crystal; space group; case; theory; remark; result; experiment
Y3PtTe; P21/m, #11; -; r²SCAN+rVV10; -; "NN Y–Pt separation 2.78 angstrom; NN Y–Te separation 3.12 angstrom"; -
rhombohedral SbI3; R-3, #148; Te_I; HSE06; further charges may be stable; "trap level Et − Ev (3+/+) 0.33 eV; trap depth Ec − Et (3+/+) 2.28 eV; trap level Et − Ev (+/-) 0.49 eV; trap depth Ec − Et (+/-) 2.13 eV"; -
LaTaO4; Cmc21, #36; hole transport; HSE06 with spin–orbit coupling; -; "Seebeck coefficient α for a doping density of 1e+18/cm³ at 600 K 801 μV K⁻¹; Seebeck coefficient α for a doping density of 1e+19/cm³ at 600 K 603 μV K⁻¹; Seebeck coefficient α for a doping density of 1e+20/cm³ at 600 K 405 μV K⁻¹; Seebeck coefficient α for a doping density of 1e+21/cm³ at 600 K 208 μV K⁻¹"; -
Ba5Pt2O9; P321; O vacancy, site 6g at 0.18 0.49 0.47; r²SCAN with HSE06 band edges; further charges may be stable; "trap level Et − Ev (+/0) 1.00 eV; donor ionization energy (+/0) 2.67 eV"; -
V4Mo2O13; P1, #1; -; r²SCAN+U; the magnetic order is undecided; net spin moment 0.3 μB/atom; -
Y5Sn3P; P63/mcm; -; HSE06; -; theoretical bandgap energy 0.0 eV; -
crystalline Ir3W on amorphous ZrO2 with 7 O/nm² between them; -; -; r²SCAN with HSE06 band edges; "a learned potential made the glass; doubtful"; φBp 2.327 eV; -
NaLi2VO4; I-42m, #121; -; LDA+U; -; theoretical bandgap energy 4.0 eV; -
K4Au2SbAs; Amm2, #38; -; r²SCAN+rVV10; -; E(VB) − E(VB−1) 0.60 eV; -
LaNiAu; C2/m, #12; -; r2SCAN; -; "lanthanum 5d occupation number per atom 2.2; EF-referenced center of mass of the occupied La 5d partial DOS -2.58 eV; lanthanum 4f occupation number per atom 0.2; EF-referenced center of mass of the occupied La 4f partial DOS -2.15 eV; nickel 3d occupation number per atom 8.9; EF-referenced center of mass of the occupied Ni 3d partial DOS -1.77 eV"; -
rhombohedral perovskite-structured LaAlO3(11−20)/In(101) interface; -; -; r²SCAN+rVV10 with HSE06 band edges; -; φBn 1.25 eV; -
TlCd2InF8; P2/m, #10; -; r2SCAN; -; "theoretical smallest direct band-gap energy Eg,dir 3.28 eV; theoretical Eg (with SOC) 2.48 eV"; -
La4BiTe3; Cmmm, #65; -; r²SCAN+rVV10; -; "lanthanum 5d occupation number per atom 2.1; lanthanum 4f occupation number per atom 0.2; EF-referenced center of mass of the occupied La 4f partial DOS -1.94 eV; bismuth 6s occupation number per atom 1.5; EF-referenced center of mass of the occupied Bi 6s partial DOS -11.00 eV; bismuth 6p occupation number per atom 3.7"; -
Ba2NiO4; I4/mmm, #139; -; r²SCAN+U; -; "ρ × λ (worst axis) 37.3 ×10⁻¹⁶ Ω m²; current spin polarization 100 %"; -
MgBeAlF7; Cmce; -; HSE06; -; net spin moment 0.0 μB/atom; -
Tb2TiO5; Pnma, #62; -; r2SCAN; -; "O a-axis RMS displacement at 298 K 0.079 angstrom; rms vibrational amplitude of O in the b direction at 298 K 0.073 angstrom; u_rms,∥c(O, 298 K) 0.081 angstrom"; -
CsScS2; R-3m, #166; -; MACE-MPA-0 (machine-learned potential); -; "c44 26.76 GPa; VRH Poisson's ratio 0.237; longitudinal sound speed in the polycrystalline material 4.619 km/s; vt (polycrystal) 2.712 km/s; Debye temperature from elastic wave velocities 301.1 K"; -
C6H8CoO4; P2/c; -; r²SCAN+rVV10; -; "mean Bader atomic volume of cobalt 11.2 Å^3; mean Bader atomic volume of hydrogen 6.6 Å^3; mean Bader atomic volume of carbon 7.3 Å^3; mean Bader atomic volume of oxygen 15.9 Å^3"; -
ordered Hf0.125Ti0.875N; Fm-3m, #225; calculated at 300 K; r2SCAN; -; "cubic anharmonic force as a percentage of the harmonic force at classical thermal displacements 14; percentage contribution of four-phonon processes to the scattering of heat-carrying phonons 11"; -
Ca2LaSbO6; P21/c, #14; -; r2SCAN; -; "stiffness coefficient c11 213 GPa; stiffness coefficient c12 106 GPa; stiffness coefficient c13 78.9 GPa; stiffness coefficient c22 245 GPa; stiffness coefficient c23 72.7 GPa; stiffness coefficient c33 211 GPa"; -
BaNb2O3(PO4)2; R-3m, #166; -; r2SCAN; -; theoretical bandgap energy 2.5 eV; band gap 3.55 eV (powder, UV/Vis spectroscopy)
Sc6Ir5In; Immm, #71; -; r2SCAN; -; "real part of the relative permittivity at 633 nm -5.7; ε2 at 633 nm 9.9"; -
2H-CuInO2; P63/mmc; F on O's site, in the growth that favours it most; r²SCAN with HSE06 band edges; -; "formation energy in the +1 charge state with the Fermi level at the valence band maximum 0.31 eV; formation energy in the 0 charge state with the Fermi level at the valence band maximum 1.89 eV"; -
SrSiO3; P-1; interstitial Si; r²SCAN with HSE06 band edges; -; "acceptor ionization energy (0/-) 4.39 eV; trap depth Ec − Et (0/-) 1.80 eV; trap level Et − Ev (-/2-) 5.61 eV; trap depth Ec − Et (-/2-) 0.58 eV"; -
cubic GeTe(100)/tetragonal Ba2HfS4(001) junction; -; -; r²SCAN+rVV10; -; "ideal work of separation 0.453 J/m2; shortest nearest-neighbor distance across the interface 2.42 angstrom; interface dipole 1.55 eV"; -
CaCN2; R-3m, #166; Cu_i, in the growth limit that most favours this defect; r²SCAN with HSE06 band edges; further charges may be stable; "formation energy in the +2 charge state with the Fermi level at the valence band maximum 0.57 eV; formation energy in the +1 charge state with the Fermi level at the valence band maximum 0.52 eV; formation energy in the 0 charge state with the Fermi level at the valence band maximum 3.88 eV; formation energy in the -1 charge state with the Fermi level at the valence band maximum 7.18 eV; formation energy in the -2 charge state with the Fermi level at the valence band maximum 12.29 eV; formation energy in the -3 charge state with the Fermi level at the valence band maximum 17.19 eV"; -
ZrPt6Zn5; C2/m, #12; -; HSE06; -; mean density of states in a window of roughly ±0.4 eV centred on EF 0.194 states/eV per atom; -
In2GaAl2P5; I-4m2, #119; +2.25% shear, axes [110] and [001]; RS-DDH; -; theoretical bandgap energy 2.1 eV; -
YAgMgF6; P42nm, #102; H_i, in the growth limit that most favours this defect; r²SCAN with HSE06 band edges; -; "formation energy in the +1 charge state with the Fermi level at the valence band maximum -0.31 eV; formation energy in the 0 charge state with the Fermi level at the valence band maximum 2.98 eV; formation energy in the -1 charge state with the Fermi level at the valence band maximum 5.20 eV"; -
SrNp2S5; P21/c, #14; -; r2SCAN; -; atomic volume 23 Å³ per atom; -
HfZr2Ru3; P4/mmm, #123; uniaxial [001] strain of -4.5%; HSE06; without LO-TO splitting; highest optical phonon frequency at Γ 303 1/cm; -
Fe2Al; Pnma, #62; -; r2SCAN; -; "stiffness coefficient c11 282 GPa; stiffness coefficient c12 95.2 GPa; stiffness coefficient c13 27.5 GPa; stiffness coefficient c22 216 GPa; stiffness coefficient c23 126 GPa; stiffness coefficient c33 292 GPa"; -